Calculated properties

Calculations on Li2AcPuO6 (R-3, #148) with r²SCAN yield an abs(m_spin) on Pu (SOC) of 1.08 Bohr magnetons.

With HSE06, we obtain for TaV3C4 (Pm-3m, #221) a bulk modulus B of 340 GPa.

With r²SCAN, we obtain for Co3RhSb4 (P2/m, #10) a largest spin magnetic moment in an atom-centered sphere of 0.97 Bohr magnetons.

With r²SCAN, we obtain for BaAl2O4 (Ama2, #40) a powder d_eff of 0.66 pm/V, a largest second-harmonic generation d coefficient for all-parallel polarisations of 1.05 pm/V and a Miller δ of 0.101 pm/V.

Calculations on MoSi2 (P4/mmm, #123) (on the lattice of FeSi2) with r²SCAN (remark: without LO-TO splitting) yield a highest phonon wavenumber at q = 0 (without LO–TO splitting) of 701 1/cm. Experimentally, unstrained MoSi2 (I4/mmm) has a highest zone-centre phonon of 440 cm⁻¹ (Raman scattering).

With r²SCAN, we obtain for Li3IrH6 (Pnma, #62) an electron DOS mass mde of 0.86 m_e, a Nc at 300 K of 2e+19 per cm³, a spacing of the two lowest CBs of 0.06 eV, a mh* of 6.2 m_e, a hole density-of-states effective mass of 5.2 m_e and a Nv at 300 K of 3e+20 per cm³.

With r2SCAN+rVV10 with HSE06 band edges, we obtain for Pnma SnSe(100) on P3221 SiO2(10-10) a VBO (SnSe − SiO2) of 4.12 eV and a CBO (SnSe − SiO2) of -2.77 eV.

Calculations on LiInW2O8 (C2/c) with r²SCAN yield a minimum tungsten–oxygen bond distance d_min of 1.78 Å, a minimum lithium–oxygen bond distance d_min of 2.05 Å and a minimum indium–oxygen bond distance d_min of 2.12 Å.

With r2SCAN+U, we obtain for CsRb2MoF6 (P21/c, #14) an absolute value of the nuclear quadrupole coupling constant of rubidium of 11.2 MHz, a highest pure quadrupole resonance frequency of rubidium of 6.37 MHz, a main component Vzz of the EFG tensor at Mo of 0.99 ×10²¹ V/m², an EFG asymmetry (Mo) of 0.45, an absolute value of the nuclear quadrupole coupling constant of molybdenum of 0.525 MHz and a highest pure quadrupole resonance frequency of molybdenum of 0.152 MHz.

With r2SCAN and r2SCAN+rVV10, we obtain for WMo2Se2S4 (P3m1, #156) a clamped-ion dielectric permittivity ε(∞) of 11.3, a lattice contribution to the static dielectric constant of 0.10, a refraction index of 3.37, an optical anisotropy Δn of 1.484, a sub-bandgap reflectance of 0.294 and an optical polarizability of 32.4 Å³ per formula unit.

With EAM (force field), we obtain for FePt2Pd6 (C2/m, #12) a lowest optical phonon frequency at Γ (imaginary shown as negative) of 75.10 1/cm.

With r2SCAN with spin–orbit coupling, we obtain for Tl2SrCaBr6 (R3, #146) a spin splitting ΔEVB of 120 meV, a SOC-induced conduction-band spin splitting of 160 meV and a spin-splitting strength α in the conduction band of 0.65 eV Å.

Calculations on CmTeI (Pmmn, #59) with r2SCAN+rVV10 yield a ΔE_hull of 24 meV per atom, an atomization energy per atom of 4.22 eV per atom, a volumetric mass density of 6.99 g/cc, a net magnetic moment of 0.00 μB per formula unit and a formation energy with SOC of -1.495 eV per atom.

With r²SCAN, we obtain for Ta5Mn (P4/mmm, #123) a main component Vzz of the EFG tensor at Mn of -3.24 ×10²¹ V/m², an EFG asymmetry (Mn) of 0.00, an absolute value of the nuclear quadrupole coupling constant of manganese of 25.9 MHz and a highest pure quadrupole resonance frequency of manganese of 7.77 MHz.

With r²SCAN, we obtain for Ti2PdSb3 (P-4m2, #115) an E_form of -0.4 eV per atom.

Calculations on R-3c LaAlO3(01-12) on Cm AlGa3N4(010) [wurtzite (11-20)] with r2SCAN+rVV10 yield a shortest distance across the interface of 1.78 Å.

Calculations on HfTaNi4 (Imma) with r²SCAN yield a CIELAB lightness L* of 72, an a* coordinate in CIELAB color space of 1, a CIE b* of -9 and a colour coordinate C* (CIELAB) of 9.

Calculations on RbCsMgBr4 (I4mm, #107) with r2SCAN+D3(BJ) yield a calculated energy gap of 4.5 eV.

With r2SCAN with spin–orbit coupling, we obtain for TaCo9Al2 (P4/mmm, #123) an Al orbital moment for magnetization along the c axis of -0.002 Bohr magnetons and an Al orbital moment for magnetization along the a axis of -0.003 Bohr magnetons.

With HSE06, we obtain for Na migration by the interstitial mechanism in ZnS (F-43m) (zinc-blende, charge +1) a barrier to long-range migration in three dimensions of 0.98 eV.

Calculations on In5N3As2 (R-3m, #166) with PBEsol (remark: without LO-TO splitting) yield a highest phonon wavenumber at q = 0 (without LO–TO splitting) of 404 1/cm.

Calculations on PuRh2Au (P4/mmm, #123) with r²SCAN yield a mean Bader effective charge QB of Pu of 1.41 e, a mean Bader effective charge QB of Rh of -0.40 e and a mean Bader effective charge QB of Au of -0.61 e.

With r2SCAN+rVV10, we obtain for a-Zn19.5In8.5Ga7.2Si7.2O57.5 (remark: a learned potential made the glass; this method failed its lab check; its conductivities tend to be low) an Allen-Feldman thermal conductivity at 100 K of 0.410 W/m·K, an Allen-Feldman thermal conductivity at 150 K of 0.519 W/m·K, an Allen-Feldman thermal conductivity at 200 K of 0.589 W/m·K, an Allen-Feldman thermal conductivity at 250 K of 0.637 W/m·K, an Allen-Feldman thermal conductivity at 400 K of 0.710 W/m·K and an Allen-Feldman thermal conductivity at 500 K of 0.733 W/m·K.

With r²SCAN, we obtain for GdZrO4 (P-1) a volumetric mass density of 7.00 g/cc, an E_compound − E_competing phases of 81 meV per atom and an atomization energy per atom of 6.89 eV per atom.

With r²SCAN, we obtain for Nb4InSiC2 (P-6m2, #187) an average Bader volume of Nb of 13.6 Å³, an average Bader volume of In of 23.2 Å³, an average Bader volume of Si of 18.4 Å³ and an average Bader volume of C of 11.5 Å³.

Calculations on Cu6AuAl (P-6m2) with r2SCAN+D4 yield an E_form of -0.1 eV per atom.

Calculations on CaMg5Sb4 (P-3m1, #164) with r2SCAN+rVV10 shifted to the HSE06 gap yield an ordinary index no at 589 nm (E ⊥ c) of 3.84 and a nc(589 nm) of 4.33.

Calculations on A15 V3Au with r²SCAN yield a main component Vzz of the EFG tensor at V of -0.24 ×10²¹ V/m², an EFG asymmetry (V) of 0.59, an absolute value of the nuclear quadrupole coupling constant of vanadium of 0.306 MHz and a highest pure quadrupole resonance frequency of vanadium of 0.063 MHz.

Calculations on a beryllium-on-iron substitution in MnFe2Si (Fm-3m, #225) (6.25% Be) with PBEsol (remark: doubtful: the average over energy may be far from the value at the Fermi level itself, and can even change the other way) yield a spin polarisation of the electronic states near the Fermi level of 82.58 %.

Calculations on CsKHgGeTe4 (C2/c, #15) with r2SCAN+rVV10 yield an E_form of -0.6 eV per atom.

Calculations on ScAgSe2 (C2/m, #12) with HSE06 yield a mean bond length at the Ag site for 5-fold coordination of 2.778 Å.

Calculations on CaMg3Br8 (R-3m, #166) with r2SCAN+rVV10 yield an electron effective mass of 0.33 m_e.